DFT results

[r2SCAN+rVV10] Sm2Mn3Sb4S12 (space group C2/m, monoclinic): length of lattice vector a = 19.869 Å, unit-cell parameter b = 3.852 Å, lattice parameter c = 14.787 Å, angle β between lattice vectors a and c = 126.69 °
[r2SCAN] Pt2In3 (space group P-3m1, trigonal), Mn_Pt defect, 1 in 12: length of lattice vector a = 4.582 Å, lattice parameter c = 5.560 Å, ⟨dNN⟩ (dopant site, 11-fold coordination) = 2.890 Å, ΔV/V (per-atom volumes) = 0.475 %
[r2SCAN] Na3InCl6 (space group R-3, rhombohedral): length of lattice vector a = 6.999 Å, lattice parameter c = 17.87 Å, density = 2.605 g cm⁻³, mean NN distance = 2.604 Å, mean bond length at the Cl site for 4-fold coordination = 2.755 Å
[vdW-DF-cx] YCu (space group Pm-3m, cubic): length of lattice vector a = 3.442 Å [experimental value: a = 3.477 Å (300 K)]
[r2SCAN] Ru5Pt (space group P-62m): length of lattice vector a = 4.707 Å, lattice parameter c = 4.303 Å
[PBEsol] Co2NiAg3 (space group P3m1, trigonal), +2% biaxial strain in the (0001) plane: length of lattice vector a = 2.740 Å, lattice parameter c = 12.97 Å, density = 9.853 g cm⁻³, mean NN distance = 2.588 Å, minimum first-shell distance around Ni = 2.377 Å, maximum first-shell bond length around nickel = 2.740 Å
[HSE06+D3] C6H3Cl3 (space group C2/c), at 4 GPa: length of lattice vector a = 8.987 Å, unit-cell parameter b = 10.75 Å, lattice parameter c = 6.464 Å, density = 2.081 g cm⁻³, mean NN distance = 1.309 Å, minimum first-shell distance around H = 1.079 Å
[r2SCAN] MgZnSc4Se8 (space group F-43m, cubic): length of lattice vector a = 11.09 Å, density = 4.385 g cm⁻³, mean NN distance = 2.566 Å, minimum first-shell distance around Se = 2.489 Å, maximum first-shell bond length around selenium = 2.725 Å